{"formula": "HfZrVN₂", "sg": "Cm", "case": "keeping the HfZrTiN₂ lattice", "xc": "PBEsol+DMFT", "electronic heat capacity coefficient γ [mJ/(mol K²)]": 6.015}
{"formula": "La2CuSn4", "sg": "Amm2", "xc": "DFT (r2SCAN)", "energy above hull [meV/atom]": 0.0, "cohesive energy [eV/atom]": 4.21, "states at Fermi level [per eV per atom]": 0.31, "unenhanced Sommerfeld coefficient [mJ/(mol K²)]": 5.11, "density [g/cm³]": 7.20, "formation energy with spin-orbit coupling [eV/atom]": -0.670}
{"formula": "Sr2CuZn2", "sg": "C2/m", "xc": "DFT (r2SCAN)", "energy above hull [meV/atom]": 27, "cohesive energy [eV/atom]": 2.24, "states at Fermi level [per eV per atom]": 0.58, "unenhanced Sommerfeld coefficient [mJ/(mol K²)]": 6.80, "density [g/cm³]": 4.61}
{"formula": "Ti₆AlSnC₂", "sg": "Fm-3m", "xc": "PBEsol+DMFT", "electronic heat capacity coefficient γ [mJ/(mol K²)]": 19.03}
{"formula": "KAg₃VTe₄", "sg": "R3m", "xc": "r2SCAN+rVV10", "energy above hull [meV/atom]": 117, "cohesive energy [eV/atom]": 3.18, "states at Fermi level [per eV per atom]": 0.34, "unenhanced Sommerfeld coefficient [mJ/(mol K²)]": 7.11, "density [g/cm³]": 5.48, "formation energy with spin-orbit coupling [eV/atom]": -0.350}
{"formula": "Cd4ZnS5", "sg": "R3m", "xc": "DFT (r2SCAN)", "isochoric heat capacity (50 K) [J/(mol K)]": 83, "isochoric heat capacity (100 K) [J/(mol K)]": 148, "isochoric heat capacity (200 K) [J/(mol K)]": 211, "isochoric heat capacity (298 K) [J/(mol K)]": 231, "isochoric heat capacity (600 K) [J/(mol K)]": 244, "isochoric heat capacity (1000 K) [J/(mol K)]": 248}
{"formula": "TiRhZnAl", "sg": "F-43m", "xc": "DFT (r2SCAN)", "energy above hull [meV/atom]": 54, "cohesive energy [eV/atom]": 4.48, "states at Fermi level [per eV per atom]": 0.13, "unenhanced Sommerfeld coefficient [mJ/(mol K²)]": 1.20, "density [g/cm³]": 7.08}
{"formula": "AlB2-type CrB₂", "sg": "P6/mmm", "case": "+3% (0001) biaxial strain, out-of-plane dimension fixed", "experiment": "CrB2 (P6/mmm): Sommerfeld coefficient 12.99 mJ/(mol K²) (at a low temperature, from the heat capacity, on a single crystal)", "xc": "PBEsol+DMFT", "electronic heat capacity coefficient γ [mJ/(mol K²)]": 15.552}
{"formula": "Ga₂P₃O₉F₃", "sg": "P6₃/m", "xc": "DFT (r2SCAN)", "vibrational entropy (50 K) [J/(mol K)]": 22, "vibrational entropy (100 K) [J/(mol K)]": 78, "vibrational entropy (200 K) [J/(mol K)]": 194, "vibrational entropy (298 K) [J/(mol K)]": 292, "vibrational entropy (600 K) [J/(mol K)]": 518, "vibrational entropy (1000 K) [J/(mol K)]": 714}
{"formula": "NaCa₃AlAs₂Se₂", "sg": "P2/m", "xc": "r2SCAN+rVV10, harmonic, at constant volume", "harmonic heat capacity at 298 K by r2SCAN [J/(mol K)]": 210.6}
{"formula": "amorphous Cu64La23Mg13", "xc": "DFT (r2SCAN)", "remark": "a learned potential made the glass", "states at Fermi level [per eV per atom]": 0.55, "bare Sommerfeld coefficient [×10⁻⁴ k_B/K per atom]": 1.6}
{"formula": "CrSiSe₂F", "sg": "P4/mmm", "xc": "DFT (r2SCAN)", "energy above hull [meV/atom]": 692, "cohesive energy [eV/atom]": 3.47, "states at Fermi level [per eV per atom]": 0.47, "unenhanced Sommerfeld coefficient [mJ/(mol K²)]": 5.50, "density [g/cm³]": 4.85}
{"formula": "Ca₈Pt₂Sn", "sg": "C2/m", "xc": "DFT (r2SCAN)", "energy above hull [meV/atom]": 68, "cohesive energy [eV/atom]": 3.46, "states at Fermi level [per eV per atom]": 0.47, "unenhanced Sommerfeld coefficient [mJ/(mol K²)]": 12.1, "density [g/cm³]": 4.11, "formation energy with spin-orbit coupling [eV/atom]": -0.597}
{"formula": "Pd6AuBi2", "sg": "C2/m", "xc": "DFT (r2SCAN)", "energy above hull [meV/atom]": 22, "cohesive energy [eV/atom]": 3.83, "states at Fermi level [per eV per atom]": 0.37, "unenhanced Sommerfeld coefficient [mJ/(mol K²)]": 7.92, "density [g/cm³]": 13.24, "formation energy with spin-orbit coupling [eV/atom]": -0.151}
{"formula": "NiIr7", "sg": "Fm-3m", "xc": "DFT (r2SCAN)", "vibrational entropy (50 K) [J/(mol K)]": 22.4, "vibrational entropy (100 K) [J/(mol K)]": 91.2, "vibrational entropy (200 K) [J/(mol K)]": 204.8, "vibrational entropy (298 K) [J/(mol K)]": 279.2, "vibrational entropy (600 K) [J/(mol K)]": 415.2, "vibrational entropy (1000 K) [J/(mol K)]": 516.0}
{"formula": "Ba₃InGa", "sg": "C2/m", "xc": "DFT (r2SCAN)", "energy above hull [meV/atom]": 72, "cohesive energy [eV/atom]": 2.66, "states at Fermi level [per eV per atom]": 0.55, "unenhanced Sommerfeld coefficient [mJ/(mol K²)]": 6.45, "density [g/cm³]": 4.60}
{"formula": "LaIr2Ge2", "sg": "I4/mmm", "xc": "DFT (r2SCAN)", "energy above hull [meV/atom]": 10, "cohesive energy [eV/atom]": 6.05, "states at Fermi level [per eV per atom]": 0.31, "unenhanced Sommerfeld coefficient [mJ/(mol K²)]": 3.65, "density [g/cm³]": 11.86, "formation energy with spin-orbit coupling [eV/atom]": -0.843}
{"formula": "chalcopyrite GaAlAs₂", "xc": "DFT (r2SCAN)", "vibrational entropy (50 K) [J/(mol K)]": 11.2, "vibrational entropy (100 K) [J/(mol K)]": 36.4, "vibrational entropy (200 K) [J/(mol K)]": 83.2, "vibrational entropy (298 K) [J/(mol K)]": 117.6, "vibrational entropy (600 K) [J/(mol K)]": 183.6, "vibrational entropy (1000 K) [J/(mol K)]": 233.6}
{"formula": "PbSb₂Te₄", "sg": "R-3m", "xc": "r2SCAN+rVV10", "vibrational entropy (50 K) [J/(mol K)]": 72.8, "vibrational entropy (100 K) [J/(mol K)]": 166.6, "vibrational entropy (200 K) [J/(mol K)]": 279.3, "vibrational entropy (298 K) [J/(mol K)]": 347.2, "vibrational entropy (600 K) [J/(mol K)]": 468.3, "vibrational entropy (1000 K) [J/(mol K)]": 557.2}
{"formula": "La₂Pd₄Ge₃Bi", "sg": "P-4m2", "xc": "DFT (r2SCAN)", "energy above hull [meV/atom]": 62, "cohesive energy [eV/atom]": 4.62, "states at Fermi level [per eV per atom]": 0.57, "unenhanced Sommerfeld coefficient [mJ/(mol K²)]": 13.5, "density [g/cm³]": 9.01, "formation energy with spin-orbit coupling [eV/atom]": -0.789}
{"formula": "CrFe₂Pt₉", "sg": "P4/mmm", "xc": "DFT (r2SCAN)", "energy above hull [meV/atom]": 0.0, "cohesive energy [eV/atom]": 5.64, "states at Fermi level [per eV per atom]": 0.94, "unenhanced Sommerfeld coefficient [mJ/(mol K²)]": 26.5, "density [g/cm³]": 18.05, "formation energy with spin-orbit coupling [eV/atom]": -0.295}
{"formula": "B2 CoAl", "sg": "Pm-3m", "xc": "PBEsol+DMFT", "electronic heat capacity coefficient γ [mJ/(mol K²)]": 2.110}
{"formula": "Fe₂Ni₉Ga", "sg": "P4/mmm", "xc": "DFT (r2SCAN)", "energy above hull [meV/atom]": 0.0, "cohesive energy [eV/atom]": 4.69, "states at Fermi level [per eV per atom]": 0.49, "unenhanced Sommerfeld coefficient [mJ/(mol K²)]": 13.8, "density [g/cm³]": 8.99}
{"formula": "B2 FeSi", "case": "biaxial ε∥ = +2%, (001) plane", "experiment": "FeSi (cubic, P213): Sommerfeld coefficient 5.1 mJ/(mol K²) (linear term below 0.1 K, from defect-induced carriers)", "xc": "PBEsol+DMFT", "electronic heat capacity coefficient γ [mJ/(mol K²)]": 1.604}
{"formula": "Hf₂ZrRh", "sg": "P4/mmm", "xc": "PBEsol+DMFT", "electronic heat capacity coefficient γ [mJ/(mol K²)]": 9.200}
{"formula": "HfZrV₂C₃N", "sg": "P2/m", "xc": "PBEsol+DMFT", "electronic heat capacity coefficient γ [mJ/(mol K²)]": 8.832}
{"formula": "Ba₃NiRu₂Ir₃As₆", "sg": "F222", "xc": "PBEsol+DMFT", "electronic heat capacity coefficient γ [mJ/(mol K²)]": 22.41}
{"formula": "Ti₄MoIn₃", "sg": "P4/mmm", "xc": "DFT (r2SCAN)", "energy above hull [meV/atom]": 40, "cohesive energy [eV/atom]": 4.18, "states at Fermi level [per eV per atom]": 0.56, "unenhanced Sommerfeld coefficient [mJ/(mol K²)]": 10.64, "density [g/cm³]": 7.16}
{"formula": "SrHfZn₄", "sg": "P6/mmm", "xc": "DFT (r2SCAN)", "energy above hull [meV/atom]": 0.0, "cohesive energy [eV/atom]": 2.64, "states at Fermi level [per eV per atom]": 0.37, "unenhanced Sommerfeld coefficient [mJ/(mol K²)]": 5.28, "density [g/cm³]": 7.14, "formation energy with spin-orbit coupling [eV/atom]": -0.296}
{"formula": "Nd2O2(O2)", "sg": "C2/m", "xc": "a learned potential, harmonic, at constant volume, without any electrons' part, on a structure that the potential relaxed and DFT didn't", "harmonic heat capacity at 298 K by a learned potential [J/(mol K)]": 122.4}
{"formula": "Y₃ZrSb₅", "sg": "P6₃/mcm", "xc": "r2SCAN+rVV10", "energy above hull [meV/atom]": 105, "cohesive energy [eV/atom]": 4.72, "states at Fermi level [per eV per atom]": 0.39, "unenhanced Sommerfeld coefficient [mJ/(mol K²)]": 8.37, "density [g/cm³]": 6.90, "formation energy with spin-orbit coupling [eV/atom]": -1.058}
{"formula": "Sr₅Pd₆P₆", "sg": "Pmma", "xc": "DFT (r2SCAN)", "energy above hull [meV/atom]": 0.0, "cohesive energy [eV/atom]": 4.24, "states at Fermi level [per eV per atom]": 0.34, "unenhanced Sommerfeld coefficient [mJ/(mol K²)]": 13.6, "density [g/cm³]": 5.99}